First-principles data

[r²SCAN+rVV10 with HSE06 band edges] Ca₅Al₂Sb₆ (calcium aluminum antimonide) (space group No. 55), vacancy on the antimony sublattice, site 4h at 0.02 0.4 0.5: ZPL energy for electron capture by the +1 charge state = 0.34 eV, relaxation energy for electron capture in charge state +1 = 0.35 eV, mean energy of the phonons coupled to electron capture by a center of charge +1 = 12 meV, lower-bound Huang-Rhys factor for capture of an electron by the defect with charge +1 = 29.3, classical NMP barrier (e⁻ capture, initial charge state +1) = 0.00 eV
[r²SCAN+rVV10] YCd₂SbO₆ (space group No. 146): calculated energy band gap = 2.51 eV
[HSE06] Sr₂AgPtO₆ (strontium silver platinum oxide) (space group No. 14): calculated energy band gap = 0.16 eV
[r²SCAN+rVV10] chromium sulfide chloride (CrSCl) (space group No. 160): mn* parallel to the (001) plane = 1.0 m0, effective electron mass in the c direction = 1.4 m0
[PBEsol] hexagonal gallium(III) sulfide (space group No. 169), +2% biaxial strain in the (0001) plane: min. optical phonon freq. at Γ (imag. as negative) = 42.67 1/cm, average high-frequency dielectric constant = 6.105, orientationally averaged refractive index in the long-wavelength limit = 2.471, Δn (ne − no) = 0.038 [experiment: unstrained Ga2S3 (β, monoclinic, Cc): size of the birefringence = 0.0239 (single crystal); unstrained Ga2S3 (γ, F-43m): electronic permittivity = 5.8 (298 K, infrared reflectivity)]
[r²SCAN] Ca3La2Sb3O14 (space group C2/m): ħω_p = 0.94 eV, root-mean-square Fermi velocity = 1.24 ×10⁵ m/s, product of resistivity and mean free path = 76.3 ×10⁻¹⁶ Ω m², minimum plasma energy ħω_p = 0.30 eV, largest principal plasma frequency = 1.50 eV, resistivity–mean free path product along the best axis = 32.1 ×10⁻¹⁶ Ω m²
[r²SCAN] Y-Pd compound Y₃Pd₄ (space group No. 148): modulus of rigidity (G) = 26 GPa, Young modulus = 72 GPa
[r²SCAN+U] LaCoAsO₆ (space group No. 5): Vzz at the La nucleus = -16.7 ×10²¹ V/m², La quadrupolar asymmetry parameter ηQ = 0.07, absolute value of the nuclear quadrupole coupling constant of lanthanum = 83.0 MHz, highest ν_NQR(La) = 17.8 MHz, Vzz at the Co nucleus = -15.0 ×10²¹ V/m², Co quadrupolar asymmetry parameter ηQ = 0.35
[PBE0] HZO (HfZrO₄) (space group No. 7), lanthanum-on-zirconium substitution next to a titanium-on-hafnium substitution, an ordered alloy (remark: the host may rearrange around La_Zr–Ti_Hf(+1)): binding energy Eb ((La_Zr–Ti_Hf)⁺ from La_Zr⁰ + Ti_Hf⁺, positive if bound) = 0.45 eV
[GW (G0W0@r²SCAN)] CsBe2(BO3)F2 (space group R32): calculated smallest valence-to-conduction band separation at the same k-point = 9.66 eV, QP weight at the VBM = 0.82, quasiparticle weight at the conduction band minimum = 0.89, calculated Eg (with SOC) = 9.63 eV, calculated minimum vertical band gap in the presence of SOC = 9.66 eV [experiment: optical gap = 8.23 eV (UV absorption edge)]
[r²SCAN] Li₃SrMnN₃ (lithium strontium manganese nitride) (space group No. 148): compression modulus = 87 GPa
[r²SCAN] layered perovskite strontium orthotitanate, +4.5% shear strain between [100] and [001]: min. optical phonon freq. at Γ (imag. as negative) = 116.5 1/cm, average high-frequency dielectric constant = 4.558, orientationally averaged refractive index in the long-wavelength limit = 2.135 [experiment: unstrained Sr2TiO4 (I4/mmm): electronic permittivity = 4.5 (powder, infrared reflectivity fit)]
[r²SCAN+rVV10] PbGe₅Se₈ (space group No. 12), on the lattice of Sn5PbSe8: calculated energy band gap = 0.00 eV
[r²SCAN] RhGeO₄ (space group No. 65): mean density of states in a window of roughly ±0.2 eV centred on EF = 0.480 states/eV per atom
[r²SCAN] In₃Ir₄Sb₃Te₆ (space group No. 146): D_calc = 8.94 g/cm3, energy relative to the most stable decomposition products = 121 meV per atom, atomization energy per atom = 3.89 eV/atom
[r²SCAN] ScFe₄Si₂ (scandium iron silicide) (space group No. 58): E_form = -0.39 eV/atom
[r²SCAN] Pd₅AgS (palladium silver sulfide) (space group No. 123): Pd 4d orbital occupancy per atom = 9.3, band center ε_4d − EF of occupied Pd states = -2.56 eV, Ag 4d orbital occupancy per atom = 9.8, band center ε_4d − EF of occupied Ag states = -3.96 eV, S 3p orbital occupancy per atom = 4.2, band center ε_3p − EF of occupied S states = -6.29 eV
[HSE06, on the structure from r²SCAN] La2Ti4O11 (space group R3c): high-frequency dielectric constant (HSE06) = 5.36
[PBEsol] Eu-Tl compound EuTl₂ (space group No. 194): intrinsic resistivity at 300 K = 55.0 micro-ohm cm
[PBEsol] YHf₂B₆ (yttrium hafnium boride) (space group No. 191), (101̄2)-oriented surface: WF = 3.77 eV
[r²SCAN+rVV10] CsAuUTe3 (space group Cmcm): CBM effective mass = 2.30 m0
[r²SCAN+rVV10] Pnma GeS(001) on Fm-3m TbN(100): work of separation (WoS) = 1.19 J/m², minimum distance across the interface d_min = 1.90 angstrom, interface dipole = 1.58 eV
[r²SCAN] AgTl₃Te₂ (silver thallium telluride) (space group No. 14), neutral thallium-on-silver antisite, 24-atom cell: average outward displacement of the defect's nearest neighbors = 0.328 angstrom, max. displacement of host atoms = 0.584 angstrom
[r²SCAN] In₄GeS₄ (space group No. 205), at 600 K: cubic anharmonic force as a percentage of the harmonic force at classical thermal displacements = 27, percent of heat-carrying phonon scattering due to four-phonon processes = 11, percentage of lattice thermal conductivity from wave-like tunnelling = 11
[N12] Cd2OSe (space group I-42d): E_form = -0.70 eV/atom
[r²SCAN] Sc-Ag-In compound Sc₆AgIn₃ (space group No. 11): density of states at the Fermi energy = 0.61 per eV per atom
[r²SCAN with HSE06 band edges] K3Cd2SbO6 (space group C2/m), Li on Cd's site, in the growth that favours it most (remark: further charges may be stable): formation energy ΔEf with the Fermi level at the center of the bandgap = 0.77 eV
[r²SCAN with HSE06 band edges] Lu on β-Ga₂O₃(010) (remark: this method failed its lab check): Schottky barrier height for electrons = 0.31 eV, Schottky barrier height for holes = 3.87 eV
[GW (G0W0@PBE)] CaBiS₂Br (space group No. 12), +3% biaxial strain in the (010) plane, other dimensions held: calculated lowest direct band-gap energy E_dir = 3.198 eV
[r²SCAN] cubic barium zirconate: E_form = -3.60 eV/atom [experiment: formation enthalpy = -1769 kJ/mol (cubic, 298 K)]
[r²SCAN's bands fitted to HSE06's (without spin-orbit coupling)] Al₄Bi₃As (aluminum bismuth arsenide) (space group No. 215), temperature: 900, bands: hse06, carriers: electrons, doping: 19: HSE06 bandgap used in the calculation = 0.63 eV
[r²SCAN+rVV10] Tl₃Sc₂PaS₆ (thallium scandium protactinium sulfide) (space group No. 12): Vzz at the Sc nucleus = 0.57 ×10²¹ V/m², Sc quadrupolar asymmetry parameter ηQ = 0.03, absolute value of the nuclear quadrupole coupling constant of scandium = 3.04 MHz, highest ν_NQR(Sc) = 0.652 MHz